Neodymium
First ionisation energy: 533 kJ/mol

Radium
First ionisation energy: 509 kJ/mol

Europium
First ionisation energy: 547 kJ/mol

Thallium
First ionisation energy: 589 kJ/mol

Neon
First ionisation energy: 2081 kJ/mol

Copper
First ionisation energy: 745 kJ/mol